First-principles data

Q: What does r2SCAN+rVV10 give for monoclinic Y5TeSe5 (space group C2/m, #12)?
A: The cell volume per atom is 26.6 Å3/atom.

Task: estimate the r2SCAN+rVV10 result for C8H9CoNO6 (space group P-1).
Answer: cell volume per atom 9.1 Å3/atom

Q: What does MACE-MPA-0 (machine-learned potential) give for orthorhombic Y3Ni4Si4 (space group Immm, #71)?
A: The cell volume per atom is 16.2 Å3/atom.

Task: estimate the DFT-PBEsol result for ZrRhNiCu (space group Pmmm) (+4.5% uniaxial strain along [001]).
Answer: cell volume per atom 14.0 Å3/atom

Q: What does DFT (r2SCAN) give for triclinic K2BeSnF6 (space group P1, #1)?
A: The cell volume per atom is 18.2 Å3/atom.

Task: estimate the DFT (r2SCAN) result for hexagonal Zr36Al17SiC18 (space group P-6m2, #187).
Answer: cell volume per atom 17.3 Å3/atom

Q: What does DFT-PBEsol give for monoclinic GeSiO4 (space group Cm, #8) (ordering with Cm symmetry, 75% of pairs unlike)?
A: The cell volume per atom is 18.6 Å3/atom.

Q: What does r2SCAN+rVV10 give for monoclinic C8H6N4O2 (space group P2_1/c, #14)?
A: The cell volume per atom is 9.4 Å3/atom.

Measurements on Na2Cu(CO3)2 (P21/c) find a volume of 11.61 Å³/atom (diffraction).
Task: estimate the DFT (r2SCAN) result for juangodoyite Na2Cu(CO3)2.
Answer: cell volume per atom 11.5 Å3/atom

Task: estimate the HISS+SOC result for monoclinic Pb3S2Se (space group C2/c, #15) (biaxially strained by -2.4% in the (001) plane).
Answer: cell volume per atom 26.5 Å3/atom

Q: What does optB88-vdW give for cubic BaSr3O4 (space group Pm-3m, #221) (biaxially strained by -2% in the (001) plane)?
A: The cell volume per atom is 18.0 Å3/atom.

Task: estimate the EAM (force field) result for monoclinic Pd6Cu (space group C2/m, #12).
Answer: cell volume per atom 14.4 Å3/atom

Q: What does r2SCAN+rVV10 give for orthorhombic CuInHfTe3 (space group Pnma, #62)?
A: The cell volume per atom is 27.9 Å3/atom.

Task: estimate the r2SCAN+U+rVV10 result for rhombohedral Na3Tl3VI8 (space group R-3m, #166).
Answer: cell volume per atom 38.4 Å3/atom

Task: estimate the DFT (r2SCAN) result for Sr2Ru2Si2B (space group C2/m).
Answer: cell volume per atom 20.4 Å3/atom

Task: estimate the DFT (r2SCAN) result for orthorhombic Ni3Zn2 (space group Fdd2, #43).
Answer: cell volume per atom 11.5 Å3/atom